* rocksalt AgCl: optB86b-vdW volume 21.0 Å³ per atom [measured: volume 21.33 Å³/atom (diffraction)]
* trigonal GaAl3As3Sb (space group P3m1, no. 156): SCAN volume 24.3 Å³ per atom